{"compound": "TlBiTeSe", "space_group": "R3m", "method": "HSE06+D3", "ΔEf [eV atom⁻¹]": -0.39}
{"compound": "In2SbSe", "space_group": "P4/mmm", "method": "PBEsol", "ΔEf [eV atom⁻¹]": -0.26}
{"compound": "green phase Lu-211", "method": "r2SCAN", "ΔEf [eV atom⁻¹]": -2.97}
{"compound": "orthorhombic PrFeO3", "method": "r2SCAN+U", "ΔEf [eV atom⁻¹]": -2.78, "measured": "formation enthalpy -1365 kJ/mol, or -2.829 eV/atom (compiled experimental thermochemistry)"}
{"compound": "NaLaSSe", "space_group": "R3m", "method": "r2SCAN+SOC", "remark": "doubtful: it includes the strain energy of another functional's geometry", "ΔEf [eV atom⁻¹]": -2.09}
{"compound": "CrZr2O6", "space_group": "P-1", "method": "r2SCAN+U", "ΔEf [eV atom⁻¹]": -3.11}
{"compound": "Y5AlN6", "space_group": "Cmmm", "method": "r2SCAN", "ΔEf [eV atom⁻¹]": -1.70}
{"compound": "La7Rh17P12", "space_group": "C2/m", "method": "r2SCAN", "ΔEf [eV atom⁻¹]": -1.21}
{"compound": "CoB (cobalt monoboride)", "space_group": "Pnma", "method": "optB88-vdW", "ΔEf [eV atom⁻¹]": -0.34}
{"compound": "TiPdZn", "space_group": "P-62m", "method": "r2SCAN", "ΔEf [eV atom⁻¹]": -0.49}
{"compound": "ThPo2Br2", "space_group": "C2/m", "method": "r2SCAN+rVV10", "ΔEf [eV atom⁻¹]": -1.31}
{"compound": "GeSiCSn", "space_group": "Pmm2", "method": "PBEsol", "ΔEf [eV atom⁻¹]": 0.47}
{"compound": "SiI4 (silicon(IV) iodide)", "space_group": "Pa-3", "method": "revTPSS", "remark": "it relaxed far from the starting structure", "ΔEf [eV atom⁻¹]": -0.40, "measured": "formation enthalpy -189.5 kJ/mol, or -0.3928 eV/atom (298 K)"}
{"compound": "K2TeBr4", "space_group": "I4/mmm", "method": "r2SCAN+rVV10", "ΔEf [eV atom⁻¹]": -1.26}
{"compound": "Mg2HgAs2", "space_group": "I41/acd", "method": "r2SCAN", "ΔEf [eV atom⁻¹]": -0.43}
{"compound": "RbK2CuF8", "space_group": "P2/m", "method": "r2SCAN", "ΔEf [eV atom⁻¹]": -2.15}
{"compound": "LaVN3", "space_group": "P1", "method": "r2SCAN", "ΔEf [eV atom⁻¹]": -1.25}
{"compound": "KGaPu2Cl8", "space_group": "P2/m", "method": "r2SCAN+U", "ΔEf [eV atom⁻¹]": -2.09}
{"compound": "HgCdBr3", "space_group": "C2/m", "method": "r2SCAN+rVV10", "ΔEf [eV atom⁻¹]": -0.80}
{"compound": "BaPt2Sb2", "space_group": "C2/m", "method": "r2SCAN+rVV10", "ΔEf [eV atom⁻¹]": -0.85}
{"compound": "TaMnCoRu", "space_group": "F-43m", "method": "r2SCAN", "ΔEf [eV atom⁻¹]": -0.31}
{"compound": "In2CO", "space_group": "P-4m2", "method": "r2SCAN", "ΔEf [eV atom⁻¹]": -0.33}
{"compound": "RhCoAl2", "space_group": "P4/mmm", "system": "P4/mmm order with 67% unlike pairs", "method": "PBEsol", "ΔEf [eV atom⁻¹]": -0.84}
{"compound": "Ca2SiO4 (calcium orthosilicate)", "space_group": "C2/c", "method": "WC", "remark": "doubtful: it includes the strain energy of another functional's geometry", "ΔEf [eV atom⁻¹]": -3.06, "measured": "Ca2SiO4 (larnite, P21/c): formation enthalpy -2306.7 kJ/mol (298.15 K)"}
{"compound": "In4SbAs3", "space_group": "Pm-3m", "method": "HSE06", "ΔEf [eV atom⁻¹]": -0.03}
{"compound": "Al3GaAs2Sb2", "space_group": "C2", "method": "WC", "remark": "doubtful: it includes the strain energy of another functional's geometry", "ΔEf [eV atom⁻¹]": -0.26}
{"compound": "Mg6Ga5Sn", "space_group": "Cmmm", "method": "r2SCAN", "ΔEf [eV atom⁻¹]": -0.12}
{"compound": "Mn2Co3Sn", "space_group": "P-3m1", "method": "rMS-RPBEl", "remark": "doubtful: it includes the strain energy of another functional's geometry", "ΔEf [eV atom⁻¹]": -0.20}
{"compound": "Pt2CuZn6", "space_group": "C2/m", "method": "r2SCAN", "ΔEf [eV atom⁻¹]": -0.37}
{"compound": "HfMnGaC", "space_group": "P-6m2", "system": "spins ferromagnetic", "method": "r2SCAN", "remark": "doubtful", "ΔEf [eV atom⁻¹]": -0.40}
{"compound": "Mg2Cd2Se2TeS", "space_group": "P1", "method": "AM05", "ΔEf [eV atom⁻¹]": -0.82}
{"compound": "Nb4VSn2", "space_group": "R-3m", "method": "r2SCAN", "ΔEf [eV atom⁻¹]": -0.12}